Calculated properties

With r²SCAN+U, we obtain for ZnCoSi₂O₆ [Pbca] an energy above the convex hull of 25 meV atom⁻¹ and a density ρ of 4.32 g/cc. Calculations on strontium iron lead oxide (Sr₃Fe₂PbO₉) [P3̄m1] with DFT (PBEsol) (remark: doubtful: it relaxed to a cell whose proportions differ from the given one's by over 8%) yield an elastic stiffness constant C13 of 48.97 GPa, an elastic stiffness constant C33 of 67.85 GPa, an elastic stiffness constant C44 of 64.20 GPa, a largest local spin magnetic moment μ_spin of 2.284 Bohr magnetons, a Hill-averaged Poisson ratio of 0.210 and a longitudinal wave speed c_L in a polycrystal of 4.919 km s⁻¹. With HSE06 hybrid DFT, we obtain for bixbyite-type Tb₂O₃ (remark: 4f levels left out) a theoretical direct gap E_g^dir of 5.46 eV. In the lab, it shows a band gap of 3.8 eV (optical edge). With r²SCAN+rVV10, we obtain for Al₂₂.₁Si₁₁.₇Na₆.₄O₅₉.₈ glass (remark: a learned potential made the glass) a Cahill–Pohl κ_min at room temperature of 1.2 W m-1 K-1, a high-temperature limit of the Cahill-Pohl minimum thermal conductivity of 1.4 W m-1 K-1, a longitudinal speed of sound of 6.60 km s⁻¹ and a transverse elastic wave velocity of 3.73 km s⁻¹. With r2SCAN meta-GGA, we obtain for the Gd-Ru-Sn compound GdRu₄Sn₆ [I4̄2m] a Gd-site V_zz of 18.8 ×10²¹ V/m², a Gd-site field-gradient asymmetry parameter of 0.00, a Gd quadrupolar coupling magnitude of 579 MHz, a position of the highest-frequency peak in the gadolinium NQR spectrum of 289 MHz, a Ru-site V_zz of 5.39 ×10²¹ V/m² and a Ru-site field-gradient asymmetry parameter of 0.17. Calculations on manganese gold aluminum carbide (Mn₄AuAlC₂) [P6̄m2] with r2SCAN meta-GGA yield a magnetization M of 0.0 μB per atom. Calculations on Ce₂Sc₂Si₂C [I4/mmm] with r2SCAN meta-GGA yield an interband ε_2 averaged over 800–2500 nm of 18. With r2SCAN meta-GGA, we obtain for the Ti-Nb-V compound TiNb₁₄V [P4/mmm] a mean atomic volume of 18 A^3/atom. Calculations on the Ni-Pd-Pt compound Ni₂Pd₃Pt₃ [Immm] with r2SCAN meta-GGA yield an average Bader charge of Ni of 0.43 e, an average Bader charge of Pd of 0.02 e and an average Bader charge of Pt of -0.30 e. With HSE06 hybrid DFT, we obtain for ZnGa₂GeN₄ [Pmn2₁] a theoretical bandgap of 3.2 eV. Measurements on ZnGa2GeN4 (alloy, P63mc) find a band gap of 3.02 eV. Calculations on a (100) slab of FeSb₂O₆ (~9 Å thick) with DFT-LDA yield a magnetization M of 0.5 μB per atom. With r²SCAN+rVV10, we obtain for AsS₂ [P1̄] an elastic stiffness C24 of 1.3 GPa, an elastic stiffness C25 of -1.1 GPa, an elastic stiffness C26 of -2.7 GPa, an elastic stiffness C34 of 7.9 GPa, an elastic stiffness C35 of 8.7 GPa and an elastic stiffness C36 of 7.3 GPa.